DFT results

tetragonal LaOI (P4/nmm) by HSE06 => computed band gap 4.59 eV; vs observed: band gap 4.82 eV (powder, diffuse reflectance)
orthorhombic ZnGeO$_3$ (Pnma) by HSE06 => computed band gap 3.97 eV
orthorhombic Pt$_3$NiTa$_6$ (Amm2), (100) plane strained biaxially by -1.5% by HSE06 => computed band gap 0.00 eV
monoclinic PaEuI$_6$ (C2/c) by r²SCAN+rVV10 => computed band gap 0.55 eV
triclinic WMoZr$_{10}$ (P$\bar{1}$) by SG4 => computed band gap 0.00 eV
tetragonal Be$_2$SSe (I$\bar{4}$2d), pressure: 15 GPa by HSE06 => computed band gap 3.39 eV
monoclinic TaN (C2/m) by r²SCAN => computed band gap 0.00 eV; vs observed: TaN (ε, hexagonal, P-62m): band gap 0 eV (a metal, no gap)
Hg6Cd (P4/mmm) by r²SCAN+rVV10 => computed band gap 0.00 eV
orthorhombic U$_2$NiLiS$_5$ (Cmc2$_1$) by HSE06 => computed band gap 0.53 eV
monoclinic ScYLa$_2$ (C2/m) by r²SCAN => computed band gap 0.00 eV
orthorhombic Ni$_2$WCrBa$_2$As$_4$ (C222), periodic 1/1 multilayer by LDA => computed band gap 0.00 eV
orthorhombic Ga$_8$Pd$_3$La$_3$ (Immm) by r²SCAN => computed band gap 0.00 eV
Cs3SI (Pnma) by HSE06 => computed band gap 2.74 eV
rhombohedral TlNa$_2$CsCl$_6$ (R3) by HSE06 => computed band gap 3.39 eV
orthorhombic Cd$_3$Mg$_2$S$_5$ (Cmc2$_1$) by HSE06 => computed band gap 3.12 eV
rhombohedral Nb$_4$Ti$_2$Ba$_7$O$_{21}$ (R$\bar{3}$m) by r²SCAN => computed band gap 3.12 eV
cubic MoWV$_2$ (Fm$\bar{3}$m) by r²SCAN => computed band gap 0.00 eV
C14H13NO2 (P-1) by HSE06 => computed band gap 3.04 eV
rhombohedral Zr$_2$C (R$\bar{3}$m) by HSE06 => computed band gap 0.00 eV
Li2CaPuF8 (I-4) by HSE06 => computed band gap 4.13 eV
orthorhombic C$_6$H$_4$F$_2$O (P2$_1$2$_1$2$_1$) by r²SCAN+rVV10 => computed band gap 4.51 eV
Sc2ZnIn (Fm-3m) by r²SCAN+SOC => computed band gap 0.00 eV
tetragonal Lu$_2$Ba$_3$O$_7$ (I4/mmm) by HSE06 => computed band gap 0.00 eV
rhombohedral Ge$_3$Bi$_2$Te$_6$ (R3m), +0.75% [11$\bar{2}$0] uniaxial strain by HSE06 => computed band gap 0.00 eV; vs observed: unstrained Ge3Bi2Te6 (R-3m): band gap 0.24 eV (0 K)
triclinic V$_3$SeI$_3$Br$_4$ (P1) by HSE06 => computed band gap 1.50 eV
tetragonal Ni$_3$La$_2$As$_4$ (P$\bar{4}$m2) by HSE06 => computed band gap 0.00 eV
Sc4CuGa3 (Pmm2) by r²SCAN => computed band gap 0.00 eV
orthorhombic SnCa$_2$S$_4$ (Cmmm) by HSE06 => computed band gap 2.06 eV; vs observed: SnCa2S4 (orthorhombic): band gap 2.32 eV
monoclinic OsCa$_2$Tl$_3$O$_6$ (C2/m) by HSE06 => computed band gap 1.05 eV
monoclinic MnCu$_5$O$_4$ (C2/m) by r²SCAN+U => computed band gap 0.23 eV
tetragonal CdAg$_2$GeTe$_4$ (I$\bar{4}$) by GW (G0W0 from r²SCAN) => computed band gap 0.74 eV
orthorhombic RhPt$_2$ZnO$_6$ (Cmmm) by HSE06 => computed band gap 0.00 eV